Computed values

Within r2SCAN, clinopyroxene ZnSiO3 is found to have a ΔE_f of -2.46 eV/atom. In experiments on it, the formation enthalpy is -1262 kJ/mol (monoclinic, 298 K).
NbPt6Cu in P4/mmm was studied in r2SCAN, where its ΔE_f equals -0.48 eV/atom.
RbLa2Ti2NbO10 in P4mm was studied in r2SCAN, where its ΔE_f equals -3.34 eV/atom.
Na3Np3HfS8 in R-3m was studied in r2SCAN, where its ΔE_f equals -1.91 eV/atom.
BeBr2 in Ibam was studied in LDA, where its ΔE_f equals -0.99 eV/atom. Experimentally, it has a formation enthalpy of -353.5 kJ/mol (298.15 K).
BaCdTiSe4 in P2_1/m was studied in PBEsol, where its ΔE_f equals -1.12 eV/atom.
MnFeO4 in P2/c was studied in r2SCAN+U, where its ΔE_f equals -1.50 eV/atom.
Within B3LYP, L12 FePd3 is found to have a ΔE_f of -0.26 eV/atom. In the lab, it shows a formation enthalpy of -63.99 kJ/mol (high-temperature direct synthesis calorimetry).
Within r2SCAN, Mo6ReIr in Pm-3 is found to have a ΔE_f of -0.06 eV/atom.
Within r2SCAN, ordered Ge0.75Si0.25 in P-4m2 is found to have a ΔE_f of 0.01 eV/atom.
Nd2O2S in P-3m1 was studied in r2SCAN, where its ΔE_f equals -3.38 eV/atom. In the lab, it shows a formation enthalpy of -3.594 eV/atom (powder, average of compiled experimental values).
Within r2SCAN+U, KNi2O4 in P2_1/m is found to have a ΔE_f of -1.16 eV/atom.